{"compound": "Cs₂LiBiBr₆", "space_group": "Fm3̄m", "method": "HSEsol", "energy of formation [eV per atom]": -1.48}
{"compound": "NbMo₂Al", "space_group": "P4/mmm", "method": "SevenNet-0 (machine-learned potential)", "remark": "doubtful: it relaxed to a cell whose proportions differ from the given one's by over 8%", "shear modulus (Hill average) [GPa]": 38.87, "Young's modulus (Hill average) [GPa]": 108.9, "elastic constant C11 [GPa]": 228.6, "elastic constant C12 [GPa]": 171.1, "elastic constant C13 [GPa]": 159.0, "elastic constant C33 [GPa]": 216.3}
{"compound": "CaCuP", "space_group": "P6₃/mmc", "method": "PET-MAD-S 1.6 (machine-learned potential)", "energy of formation [eV per atom]": -1.00}
{"compound": "Li2MgBr4", "space_group": "I-42m", "method": "r2SCAN+rVV10", "density [g/cm³]": 3.09, "energy above competing phases [meV/atom]": 56, "cohesive energy [eV/atom]": 3.24}
{"compound": "Ba₂Mg₄Sb₃As", "space_group": "Cm", "method": "LDA", "volume [Å³ per atom]": 29.4}
{"compound": "lithium borocarbide", "space_group": "P6₃/mmc", "method": "HSE06@PBE", "calculated smallest direct gap [eV]": 1.950}
{"compound": "TlTbS₂", "space_group": "R3̄m", "method": "r2SCAN+rVV10", "density [g/cm³]": 6.84, "energy above competing phases [meV/atom]": -32}
{"compound": "gamma-vanadium dihydride", "method": "LDA", "volume [Å³ per atom]": 5.9, "measured": "volume 6.49 Å³/atom (diffraction)"}